First-principles data

[r2SCAN+rVV10] monoclinic Mn2TaSe6 in No. 12: ΔE_hull = 26 meV per atom, cohesion energy = 4.24 eV per atom, total density of states (TDOS) at EF = 0.32 per eV per atom, bare Sommerfeld coefficient = 6.84 mJ/(mol K²), D_calc = 6.43 g/cm³, ΔEf with SOC = -0.747 eV per atom
[r2SCAN meta-GGA] monoclinic Sc2Ti3Si4 in No. 14: ΔE_hull = 0.0 meV per atom, cohesion energy = 5.40 eV per atom, total density of states (TDOS) at EF = 0.70 per eV per atom, bare Sommerfeld coefficient = 14.85 mJ/(mol K²), D_calc = 3.88 g/cm³
[r2SCAN meta-GGA] hexagonal Zr3Pd2CuAl3 in No. 189: ΔE_hull = 35 meV per atom, cohesion energy = 5.11 eV per atom, total density of states (TDOS) at EF = 0.49 per eV per atom, bare Sommerfeld coefficient = 10.44 mJ/(mol K²), D_calc = 6.72 g/cm³
[r2SCAN meta-GGA] bcc Cr: orientation-averaged linear thermal expansion coefficient αL(300 K) = 6.075 ppm/K, thermodynamic Grüneisen parameter γth at 300 K = 1.578, heat capacity at constant pressure (300 K) = 22.41 J/(mol K), S(298.15 K) = 21.84 J/(mol K); vs observed: linear thermal expansion coefficient = 6.2 10⁻⁶/K (bcc, 293 K), Grüneisen parameter = 1.5 (bcc), heat capacity = 23.3 J/(mol K) (bcc, 298 K), standard entropy = 23.8 J/(mol K) (298.15 K, evaluated compilation)
[r2SCAN meta-GGA] Fe-Nb metallic glass (18 at.% Nb, balance Fe) (remark: a learned potential made the glass): vibrational entropy at 300 K = 3.70 k_B per atom, zero-point vibrational energy = 34.9 meV per atom
[r2SCAN meta-GGA] orthorhombic LiCeSi2 in No. 62: ΔE_hull = 0.0 meV per atom, cohesion energy = 4.35 eV per atom, total density of states (TDOS) at EF = 0.41 per eV per atom, bare Sommerfeld coefficient = 3.92 mJ/(mol K²), D_calc = 4.21 g/cm³
[PBEsol+DMFT] ZrTiHfN3 in Imm2: Sommerfeld coefficient = 6.048 mJ/(mol K²)
[r2SCAN+rVV10] amorphous Ge15Te50S35 (remark: a learned potential made the glass; the alloy has partly unmixed): vibrational entropy at 300 K = 4.97 k_B per atom, zero-point vibrational energy = 29.1 meV per atom